Hf$_{2}$MoSn in #123 | r²SCAN | wavelength at the reflectance minimum 520 nm | dip reflectivity R$_{dip}$ 50 %
Ga$_{4}$N$_{3}$P in #215, lattice fixed to that of Al$_{4}$N$_{3}$P | r2SCANh | calculated minimum direct band gap 0.754 eV
Hf$_{3}$ZrSe$_{8}$ in #166 | r2SCAN+rVV10 | B$_{0}$ 33 GPa
La3Rh2B2N3 in I4/mmm | r²SCAN | enthalpy of formation -1.3 eV atom⁻¹
BaCaSn in #62 | r2SCANh | calculated minimum direct band gap 0.91 eV | mass density 4.30 g/cm3 | energy relative to competing phases -62 meV/atom
Tl$_{4}$HgBr$_{6}$ in #128 | r2SCAN+rVV10 | average second-order on-site IFC of Tl atoms 25 N/m | average second-order on-site IFC of Hg atoms 88 N/m | average second-order on-site IFC of Br atoms 40 N/m
PdSb$_{2}$F$_{12}$ in #2 | r2SCAN + spin-orbit coupling (remark: The undoped crystal's own electrons and holes change the coefficient by 10 μV/K or more up to 10¹⁹ per cm³ at 600 K and up to 10²⁰ at 900 K, and the second set's often at heavier doping and lower temperature too. Those values, of which some even have their sign reversed, hang on the gap, and on giving electrons and holes the same relaxation time. r2SCAN usually makes a gap too narrow. HSE06 gives these bands a gap of 2.87 eV; The holes are so heavy that they may hop rather than move in bands, which the calculation assumes) | S (undoped, highest-σ direction, 600 K) -690 μV K⁻¹ | S (undoped, highest-σ direction, 900 K) -489 μV K⁻¹ | thermopower S at 600 K (undoped, direction of second-highest electrical conductivity) 534 μV K⁻¹ | thermopower S at 900 K (undoped, direction of second-highest electrical conductivity) 390 μV K⁻¹ | Seebeck coeff. (intrinsic, 3rd most conductive direction, 600 K) -256 μV K⁻¹ | Seebeck coeff. (intrinsic, 3rd most conductive direction, 900 K) -147 μV K⁻¹
PbTe in P63/mmc | r²SCAN (remark: without LO-TO splitting) | top zone-centre optical mode 108 cm^-1 [expt.: PbTe (rocksalt, Fm-3m): highest zone-centre phonon 25.81 cm⁻¹ (single crystal, 100 K, inelastic neutron scattering)]
NiRh$_{4}$Pd in #123 | r²SCAN | average Ni Bader charge 0.19 e | average Rh Bader charge -0.03 e | average Pd Bader charge -0.08 e
ZrPtNiGa in #187 | PET-OMat-S (machine-learned potential) | B$_{0}$ 158 GPa
K$_{2}$Hg$_{3}$Br$_{8}$ in #12 | r2SCAN+rVV10 | hole effective mass along the c axis 1.3 mₑ | hole mass along the b-axis 1.4 mₑ | effective hole mass m$_{h}$ along the reciprocal axis a* 9.2 mₑ
SrGa$_{2}$Se$_{2}$S$_{2}$ in #66, hole transport | r2SCAN + spin-orbit coupling | 300 K Seebeck coefficient when doped to 1e+18 carriers per cubic centimeter 567 μV K⁻¹ | 300 K Seebeck coefficient when doped to 1e+19 carriers per cubic centimeter 370 μV K⁻¹ | 300 K Seebeck coefficient when doped to 1e+20 carriers per cubic centimeter 179 μV K⁻¹ | 300 K Seebeck coefficient when doped to 1e+21 carriers per cubic centimeter 50 μV K⁻¹
C$_{7}$H$_{5}$FN$_{2}$S in #14 | HSE06 | calculated electronic band gap 4.2 eV
MgSiO3 post-perovskite in Cmcm, -2% uniaxial strain along [010] | PBEsol | lowest optical-branch frequency at the BZ center (negative for an imaginary mode) 222.9 cm^-1 | directionally averaged lattice thermal conductivity κ$_{L}$ at 300 K 18.45 W/(m K) | average lattice thermal conductivity of the isotopically pure crystal at 300 K 18.82 W/(m K) [expt.: unstrained MgSiO3 (enstatite, Pbca): thermal conductivity 4.34 W/(m K) (293 K)]
Fe$_{2}$TlS$_{2}$ in #139 | r²SCAN | enthalpy of formation -0.3 eV atom⁻¹
ThTa$_{2}$O$_{7}$ in #12, at 300 kelvin | r²SCAN | grain-interior phonon thermal conductivity parallel to a at 100 nm grain size 1.5 W/(m K) | grain-interior phonon thermal conductivity parallel to b at 100 nm grain size 4.1 W/(m K) | intragranular κ$_{lat}$ along the c axis (grain size 100 nm) 2.0 W/(m K)
Pt$_{3}$P$_{4}$ in #61 | r2SCAN+rVV10 | mass density 10.30 g/cm3 | energy relative to competing phases 277 meV/atom | atomization energy per atom 5.08 eV atom⁻¹ | D(E$_{F}$) 0.17 per eV per atom
SrTcO3 in Pnma | r²SCAN | average Bader volume per Sr atom 15.5 Å3 | average Bader volume per Tc atom 10.2 Å3 | average Bader volume per O atom 12.0 Å3
LaSc$_{3}$S$_{6}$ in #11, at 300 kelvin | r²SCAN | 3rd-order/2nd-order force ratio in percent for thermal displacements with classical statistics 17 | 4ph percentage of the scattering rate of heat-carrying modes 5 | percentage of κ$_{lat}$ carried by phonon coherences 10
InAsO4 in Cmmm | LDA | calculated electronic band gap 0.3 eV
orthorhombic RhF$_{6}$ | r2SCAN+rVV10 | energy above the convex hull 0.0 meV/atom | atomization energy per atom 3.04 eV atom⁻¹ | mass density 4.00 g/cm3 [expt.: RhF6 (phase not stated): density 3.1 g/cm³]
YFeB$_{2}$O$_{6}$ in #148 | r²SCAN (remark: not the ground state) | enthalpy of formation -2.7 eV atom⁻¹
MoReOsB$_{6}$ in #40 | HSE06 | calculated electronic band gap 0.0 eV
InAl$_{4}$BAs$_{6}$ in #8 | r2SCAN+rVV10 | calculated minimum direct band gap 0.524 eV